Calculated properties

compound & space group & system & theory & remark & result & lab value \\
\hline
BaCu2GeS4 & P3121, no. 152 & - & r2SCAN & - & energy above hull 0.0 meV/atom; cohesive energy 4.16 eV/atom; density 4.47 g/cm³ & BaCu2GeS4 (trigonal): density = 4.432 g/cm³ (single crystal, calculated from X-ray cell) \\
PbBiO2Cl & Cmcm & on the r2SCAN structure & B3LYP & - & theoretical least direct gap 3.58 eV & optical gap = 2.45 eV (at an unstated temperature, by diffuse reflectance, on a powder) \\
Y3GaO6 & Cmc21, no. 36 & - & a fit to the RPA's screening (on r2SCAN's bands) & - & inverse range of the screening 1.43 Å⁻¹ & - \\
B6P5Sb & Cm, no. 8 & point defect S_P (site 4 of 5), substituted fraction x = 1/10 & r2SCAN & - & substitution energy 1.80 eV & - \\
In8SiO14 & Pmc21, no. 26 & - & r2SCAN & - & volume 15.1 Å³ per atom & - \\
Mg8PdCu2 & C2/m & - & r2SCAN & - & nearest neighbours (Mg–Cu) 2.65 Å; nearest neighbours (Mg–Pd) 2.71 Å & - \\
La3CuN & Pnma, no. 62 & - & r2SCAN & - & interband ε2 (3 eV) 5.9; interband ε2 (5 eV) 6.0 & - \\
Ba2RhPd & R3m, no. 160 & - & HSE06 & - & volume 38.2 Å³ per atom & - \\
ordered In0.5Ga0.5PS4 & P222, no. 16 & - & r2SCAN+rVV10 and r2SCAN & - & electron Frohlich coupling 2.73; hole Frohlich coupling 1.77; hole polaron binding 61 meV; hole polaron mass 2.0 m_e; mean longitudinal polar phonon 34 meV & - \\
SrV2O6 & C2/c, no. 15 & p-type conduction & r2SCAN + SOC & The holes are so heavy that they may hop rather than move in bands, which the calculation assumes & Seebeck coefficient at 300 K (doping 1e+18 per cm³) 798 μV/K; Seebeck coefficient at 300 K (doping 1e+19 per cm³) 600 μV/K; Seebeck coefficient at 300 K (doping 1e+20 per cm³) 402 μV/K; Seebeck coefficient at 300 K (doping 1e+21 per cm³) 210 μV/K & - \\
WMnRh6 & P4/mmm, no. 123 & - & r2SCAN & - & electrons per atom (filled shells, W 5d) 4.7; band centre from the Fermi level (filled shells, W 5d) -3.45 eV; electrons per atom (filled shells, Mn 3d) 5.5; band centre from the Fermi level (filled shells, Mn 3d) -2.83 eV; electrons per atom (filled shells, Rh 4d) 8.2; band centre from the Fermi level (filled shells, Rh 4d) -2.98 eV & - \\
GeClF & P1 & - & r2SCAN+rVV10 & - & mean Bader charge (Ge) 1.37 e; mean Bader charge (Cl) -0.60 e; mean Bader charge (F) -0.76 e & - \\
V3MnAl2 & P4mm, no. 99 & - & r2SCAN & - & interband ε2 (0.5 eV) 13; interband ε2 (0.75 eV) 16; interband ε2 (1 eV) 19; interband ε2 (1.25 eV) 20; interband ε2 (1.5 eV) 30; interband ε2 (2 eV) 25 & - \\
K2PO3F & Pnma, no. 62 & - & r2SCAN & - & electron density of states mass 0.53 m_e; effective density of conduction states at 300 K 9.8e+18 per cm³; distance to the next conduction band 1.28 eV; hole mass 4.1 m_e; hole density of states mass 5.8 m_e; effective density of valence states at 300 K 3.5e+20 per cm³ & - \\
UZn2P2O10 & C2/m, no. 12 & - & HISS & doubtful & hole mass (harmonic mean over directions) 2.283 m_e & - \\
Sr2PtPd3 & R-3m & +1.6% biaxial strain in the (10-10) plane, other dimensions held & HSE06 & - & theoretical band gap 0.00 eV & - \\
KSr2NbO5 & Immm & - & r2SCAN & - & electron mass (along a) 0.85 m_e; electron mass (along c) 2.2 m_e; electron mass (along b) 5.8 m_e & - \\
Ca2IrGa6 & C2/m, no. 12 & - & r2SCAN & - & bulk modulus 83 GPa & - \\
Sn2SiPTe2 & P-4m2 & on the lattice of Ti2SiPTe2 & optB88-vdW & - & density of states within about 0.2 eV of the Fermi level 0.448 states/eV per atom & - \\
WZ InP & - & strained +1.5% in shear between [11-20] and [0001] & PET-OMAD-S (machine-learned potential) & - & energy relative to the unstrained cell 0.499 meV/atom; shear stress 0.406 GPa & - \\
Mg2GaSbN4 & Pmn21, no. 31 & point defect Zn_Ga & r2SCAN with HSE06 band edges & - & unpaired electrons (charge 0) 1; unpaired electrons (charge -1) 0.00 & - \\
1T-Li2MnO2 & - & - & r2SCAN+U & - & mean spins with what they induce (Mn) 5 μB & - \\
Gd3YO6 & Ia-3, no. 206 & - & HSE06, on the structure from r2SCAN, of the electrons alone, at long wavelengths & - & refractive index 1.921; birefringence 0.000 & - \\
AgAlSnTe4 & I-4, no. 82 & - & r2SCAN + SOC & The undoped crystal's own electrons and holes change the coefficient by 10 μV/K or more up to 10¹⁹ per cm³ at 900 K, and the second set's often at heavier doping and lower temperature too. Those values hang on the gap, and on giving electrons and holes the same relaxation time. r2SCAN usually makes a gap too narrow. HSE06 gives these bands a gap of 0.96 eV & undoped Seebeck coefficient (a, 300 K) 313 μV/K; undoped Seebeck coefficient (a, 600 K) 61 μV/K; undoped Seebeck coefficient (a, 900 K) 12 μV/K; undoped Seebeck coefficient (c, 300 K) -374 μV/K; undoped Seebeck coefficient (c, 600 K) -239 μV/K; undoped Seebeck coefficient (c, 900 K) -167 μV/K & - \\